* BiSbTe3 (space group R3m), N on Te's site, site 3a at 0 0 0.82, in the growth that favours it most: r2SCAN+rVV10 with HSE06 band edges formation energy at the VBM for charge state 0 3.11 eV, formation energy at the VBM for charge state -1 3.12 eV
* AgPtPS$_{2}$ (space group Cmc2$_{1}$): DFT-r2SCAN maximum Pockels coefficient r$_{max}$ 4.35 pm/V, largest product of the cubed refractive index and the Pockels coefficient 212 pm/V, maximum n³r/ε with ε along the applied field 14.0 pm/V
* Ba3Fe2Ge4O14 (space group C2): r2SCAN+U effective mass of electrons 33.00 m₀
* Ruddlesden-Popper Ba2SnO4 (space group I4/mmm), +4.5% uniaxial strain along [100]: DFT-PBEsol lowest Γ-point phonon frequency excluding acoustic modes (imaginary reported as negative) 77.82 cm^-1
* LaRu$_{4}$Sb$_{12}$ (space group Im$\bar{3}$): DFT-HSE06 modulus of elasticity in shear (isotropic) 58.8 GPa, aggregate Young's modulus 150 GPa, isotropic transverse contraction ratio 0.275, C$_{11}$ 222 GPa, C$_{12}$ 55.8 GPa, C$_{13}$ 55.8 GPa [expt.: C11 = 167.6 GPa (single crystal, 77 K, ultrasound)]
* NaCl (100) (Fm$\bar{3}$m)/InGaAs$_{2}$ (001) (P$\bar{4}$m2) [zincblende (100)] junction: r2SCAN+rVV10 with HSE06 band edges valence band step from the substrate to the film -3.38 eV, conduction band step from the substrate to the film 2.74 eV
* CdGaAsS (space group R3m): DFT-r2SCAN mean vibrational wavenumber of the Cd sublattice 101 cm^-1, mean vibrational wavenumber of the Ga sublattice 172 cm^-1, mean vibrational wavenumber of the As sublattice 180 cm^-1, mean vibrational wavenumber of the S sublattice 258 cm^-1
* Mg$_{4}$P$_{6}$N$_{12}$S (space group I$\bar{4}$3m), F substituting for S (F$_\text{S}$): r2SCAN with HSE06 band edges luminescence band width at 300 K for capture of a hole by the defect with charge 0 0.65 eV